Computed values

When Li2O (Fm-3m) is measured, the band gap is 8.0 eV. PBE0 predicts that lithium oxide (Fm-3m, #225) (r²SCAN-relaxed geometry) has a computed energy gap of 7.4 eV.
GGA-PBEsol predicts that RaBi2O6 (P-31m, #162) has a frequency of the lowest Γ-point optical mode (negative values denote imaginary frequencies) of 69.23 cm⁻¹, an orientationally averaged electronic relative permittivity εr,∞ of 4.388 and an orientationally averaged refractive index in the long-wavelength limit of 2.095.
r²SCAN gives the GaN(000-1)–VAu2 interface an interfacial energy of 1.34 J/m².
r²SCAN predicts that YNi2IrB (P4/mmm, #123) has an average Bader charge of Y of 1.75 e, an average Bader charge of Ni of -0.17 e, an average Bader charge of Ir of -1.09 e and an average Bader charge of B of -0.31 e.
r²SCAN predicts that LiYSiO4 (P2_1/c, #14) has a maximum phonon frequency of 1036 cm⁻¹, a maximum longitudinal phonon frequency at the Gamma point of 1036 cm⁻¹, a mean vibrational frequency of 444 cm⁻¹, a Debye temp. (from avg. phonon frequency) of 852 K, a widest gap in the phonon density of states of 197 cm⁻¹ and a vibrational zero-point energy of 82.6 meV atom⁻¹.
r2SCAN shifted to the HSE06 gap gives AgCuTiS3 (P21/m) a computed absorption onset relative to the band gap of 0.20 eV, a direct absorption edge (α = 10 μm⁻¹) of 1.80 eV, an absorption coefficient at 589 nm from direct transitions of 25 per μm and an ideal PCE at 0.5 μm absorber thickness (direct transitions only) of 26.4 %.
r2SCAN+rVV10 predicts that K3Ce3TiS8 (R-3m) has a size of the Ti NMR quadrupolar coupling CQ of 4.25 MHz and a highest-frequency Ti NQR line of 0.912 MHz.
r²SCAN gives Zr6CrSi2 (P-62m, #189) a magnetic moment of 0.0 μ_B/atom.
r2SCAN+rVV10 gives gallium(II) sulfide (R3m, #160) (temperature: 600 K) a median heat-carrier speed in the most thermally conductive direction of 2.2 km/s and a median relaxation time τ of the heat carriers in the direction of maximum thermal conductivity of 17 ps.
r²SCAN gives Ca2ScO3 (Immm) a visible transmittance T_vis at a film thickness of 10 nm of 90 %, a bandwidth of hyperbolic dispersion of 0.00 eV and a mean imaginary dielectric constant ε₂ due to interband transitions at wavelengths of 800 to 2500 nm of 1.7.
GGA-PBEsol predicts that ScBi2O4Br (P4/mmm) has a formation energy from the elements of -2.0 eV atom⁻¹.
GGA-PBEsol predicts that Li6Au (Cmcm, #63) has a D_calc of 3.12 g cm⁻³, an energy relative to competing phases of 14 meV atom⁻¹ and a density of states at the Fermi level of 0.38 per eV per atom.
r2SCAN+rVV10 predicts that MgGeF4 (C2, #5) (temperature: 300 K) has a phonon frequency below which 50% of the heat is carried for a grain size of 100 nm of 45 cm⁻¹ and a phonon frequency below which 90% of the heat is carried for a grain size of 100 nm of 221 cm⁻¹.
r2SCAN with HSE06 band edges gives a Se monovacancy in RuPSe (P2_1/c, #14) a luminescence band width at room temperature for capture of a hole by the defect with charge 0 of 0.23 eV.
r2SCAN+U predicts that InMoO4 (100) (P2_1/c, #14) (O termination above Mo) has an occupied surface-state level above the bulk VBM of 0.38 eV and a mean in-plane tensile surface stress of -0.7 N/m.
r²SCAN predicts that La2CrIr3P4 (P-4m2) has a computed energy gap of 0.0 eV.